triclinic SrAl2(SeO3)4 (space group P-1)
functional: r²SCAN
calculated lowest direct bandgap: 4.70 eV

rhombohedral RbCu(BF4)2 (space group R-3)
functional: HSE06
calculated lowest direct bandgap: 4.35 eV
calculated band gap including spin-orbit coupling: 4.29 eV

trigonal KCaCrCl6 (space group P-31c)
functional: HSE06
calculated lowest direct bandgap: 4.31 eV

orthorhombic CsPd2F5 (space group Imma)
functional: HSE06
calculated lowest direct bandgap: 2.66 eV

Zn2MnWN4 (space group I-42m)
functional: HSE06
calculated lowest direct bandgap: 2.81 eV
calculated band gap including spin-orbit coupling: 2.33 eV

tetragonal CsCaH2F (space group P4/mmm)
functional: HSE06
calculated lowest direct bandgap: 4.20 eV
calculated band gap including spin-orbit coupling: 4.17 eV

triclinic PtZrSbS4Br3 (space group P-1)
functional: HSE06
calculated lowest direct bandgap: 2.16 eV

monoclinic ZrSi2S6 (space group P21/c)
functional: r²SCAN+rVV10
calculated lowest direct bandgap: 1.25 eV

TlI-type AgCl
functional: HSE06
calculated lowest direct bandgap: 3.53 eV
calculated band gap including spin-orbit coupling: 1.84 eV
experiment: AgCl (Fm-3m): smallest direct gap 5.15 eV (single crystal, direct transition at zone centre), band gap 3.0 eV

tetragonal Rb13Fe17O32 (space group I-4)
functional: HSE06
calculated lowest direct bandgap: 2.78 eV
mass density: 4.09 g/cm3
signed distance to the hull of all other phases (positive above): 38 meV/atom

monoclinic CsCrP2Se4S3 (space group C2)
functional: HSE06
calculated lowest direct bandgap: 2.75 eV

monoclinic CaSe2O6 (space group P21/c)
functional: HSE06
calculated lowest direct bandgap: 5.27 eV
calculated band gap including spin-orbit coupling: 5.06 eV

C26H20Mn2N4O12P2 (space group P-1)
functional: HSE06
calculated lowest direct bandgap: 2.89 eV

triclinic Mn5SnO8 (space group P1)
functional: r²SCAN+U
calculated lowest direct bandgap: 0.36 eV
calculated band gap including spin-orbit coupling: 0.36 eV

rhombohedral Sr3CoIrO6 (space group R-3c)
functional: r²SCAN
calculated lowest direct bandgap: 0.33 eV

C14H8ClCuN4 (space group P2/c)
functional: HSE06
calculated lowest direct bandgap: 1.82 eV
calculated band gap including spin-orbit coupling: 1.45 eV